{"compound": "LiBa3Ir2O9", "space_group": "P63/mmc", "method": "r²SCAN shifted to the HSE06 gap", "refractive index in the long-wavelength limit": 3.67, "electronic contribution to the dielectric constant": 13.5, "birefringence Δn at long wavelengths": 2.017, "birefringence (λ = 589 nm)": 3.081, "threshold energy for direct absorption of 1 per micrometer [eV]": 0.50}
{"compound": "Bi1 Mg1 Sb1 Sr2", "space_group": "Cmc2₁", "method": "r²SCAN shifted to the HSE06 gap with spin–orbit coupling", "refractive index in the long-wavelength limit": 3.06, "electronic contribution to the dielectric constant": 9.39, "refractive index n (λ = 589 nm)": 3.88, "birefringence Δn at long wavelengths": 0.013, "birefringence (λ = 589 nm)": 0.325, "threshold energy for direct absorption of 1 per micrometer [eV]": 1.28}
{"compound": "In1 O6 Rh1 Sr2", "space_group": "P2₁/c", "method": "r²SCAN shifted to the HSE06 gap", "refractive index in the long-wavelength limit": 2.64, "electronic contribution to the dielectric constant": 7.00, "refractive index n (λ = 589 nm)": 2.72, "birefringence Δn at long wavelengths": 0.124, "birefringence (λ = 589 nm)": 0.668, "threshold energy for direct absorption of 1 per micrometer [eV]": 1.52}
{"compound": "Au2 La1 O4", "space_group": "C2/c", "method": "r²SCAN shifted to the HSE06 gap", "refractive index in the long-wavelength limit": 2.51, "electronic contribution to the dielectric constant": 6.29, "refractive index n (λ = 589 nm)": 2.62, "birefringence Δn at long wavelengths": 0.164, "birefringence (λ = 589 nm)": 0.769, "threshold energy for direct absorption of 1 per micrometer [eV]": 1.92}
{"compound": "Cl3 Li13 N10 P4", "space_group": "Fm3̄m", "method": "r²SCAN shifted to the HSE06 gap", "refractive index in the long-wavelength limit": 1.85, "electronic contribution to the dielectric constant": 3.41, "refractive index n (λ = 589 nm)": 1.87, "Abbe value": 45, "threshold energy for direct absorption of 1 per micrometer [eV]": 6.06, "computed onset–gap separation (E_onset − E_gap) [eV]": 1.00}
{"compound": "Ag1 Cl4 Cu2 Rb1", "space_group": "I222", "method": "r²SCAN+rVV10 shifted to the HSE06 gap", "refractive index in the long-wavelength limit": 1.82, "electronic contribution to the dielectric constant": 3.30, "refractive index n (λ = 589 nm)": 1.86, "birefringence Δn at long wavelengths": 0.038, "birefringence (λ = 589 nm)": 0.040, "Abbe value": 28}
{"compound": "Mn1 Na2 Se6 Zr2", "space_group": "C2/m", "method": "r²SCAN+rVV10 shifted to the HSE06 gap", "refractive index in the long-wavelength limit": 2.75, "electronic contribution to the dielectric constant": 7.59, "refractive index n (λ = 589 nm)": 3.55, "birefringence Δn at long wavelengths": 0.422, "birefringence (λ = 589 nm)": 1.279, "threshold energy for direct absorption of 1 per micrometer [eV]": 1.82}
{"compound": "O5 Sn2 Zn1", "space_group": "Cmcm", "method": "r²SCAN shifted to the HSE06 gap", "refractive index in the long-wavelength limit": 1.88, "electronic contribution to the dielectric constant": 3.54, "refractive index n (λ = 589 nm)": 1.92, "birefringence Δn at long wavelengths": 0.043, "birefringence (λ = 589 nm)": 0.044, "Abbe value": 29}
{"compound": "LiPm2IrO6", "space_group": "P21/c", "method": "r²SCAN shifted to the HSE06 gap", "refractive index in the long-wavelength limit": 2.54, "electronic contribution to the dielectric constant": 6.46, "refractive index n (λ = 589 nm)": 2.37, "birefringence Δn at long wavelengths": 0.223, "birefringence (λ = 589 nm)": 0.854, "threshold energy for direct absorption of 1 per micrometer [eV]": 1.60}
{"compound": "C₂H₇N₅O₄", "space_group": "P2₁/c", "method": "r²SCAN+rVV10 shifted to the HSE06 gap", "refractive index in the long-wavelength limit": 1.80, "electronic contribution to the dielectric constant": 3.24, "refractive index n (λ = 589 nm)": 1.89, "birefringence Δn at long wavelengths": 0.569, "birefringence (λ = 589 nm)": 0.710, "Abbe value": 10}
{"compound": "Cd1 F6 Mo1", "space_group": "R3̄", "method": "r²SCAN+U shifted to the HSE06 gap", "refractive index in the long-wavelength limit": 1.59, "electronic contribution to the dielectric constant": 2.54, "refractive index n (λ = 589 nm)": 1.62, "birefringence Δn at long wavelengths": 0.021, "birefringence (λ = 589 nm)": 0.026, "threshold energy for direct absorption of 1 per micrometer [eV]": 4.84}
{"compound": "PbSeO3", "space_group": "P21/c", "method": "r²SCAN shifted to the HSE06 gap with spin–orbit coupling", "refractive index in the long-wavelength limit": 2.11, "electronic contribution to the dielectric constant": 4.44, "refractive index n (λ = 589 nm)": 2.17, "birefringence Δn at long wavelengths": 0.065, "birefringence (λ = 589 nm)": 0.065, "Abbe value": 23, "experiment": "PbSeO3 (P21/m): refractive index = 2.12 (mineral optics)"}